Simulation summary

According to r2SCAN, CaNiCd₂ (Cmcm, No. 63) has a volume of 21 Å³ per atom.
At the PBEsol level, Ti₂NbC₂N (I4mm, No. 107) shows a resistivity times mean free path, ρλ (in the basal plane) of 8.732 10⁻¹⁶ Ω m², a resistivity times mean free path, ρλ (along c) of 8.563 10⁻¹⁶ Ω m², a Poisson's ratio (Hill average) of 0.214, a longitudinal speed of sound in a polycrystal of 9.617 km/s, a transverse speed of sound in a polycrystal of 5.803 km/s and an elastic Debye temperature of 882.9 K.
At the r2SCANh level, alpha-gallium mononitride shows a calculated band gap of 3.1 eV. When it is measured, the band gap is 3.4 eV (bulk).
At the PBEsol level, vacancy-ordered double perovskite rubidium hexachlorostannate(IV) shows a lowest optical phonon at the zone centre (negative if imaginary) of 22.26 cm⁻¹.
According to r2SCAN, fluorite-type platinum dialuminide has a volume of 17 Å³ per atom. Experimentally, it has a volume of 17.20 Å³/atom (diffraction).
According to PET-OMAD-S (machine-learned potential), O3-type sodium cobalt oxide (under 10 GPa) has a volume of 9 Å³ per atom.
At the HSE06 level, Ca₅Sb₃H (I4/mcm, No. 140) shows a calculated least direct gap of 1.42 eV, a calculated band gap with spin-orbit coupling of 0.72 eV, a density of 3.77 g/cm³ and an energy above competing phases of 50 meV/atom.
According to r2SCAN+rVV10, OsSb2 (Pnnm) has a volume of 21 Å³ per atom. When OsSb2 (Pnnm) is measured, the volume is 21.26 Å³/atom (diffraction).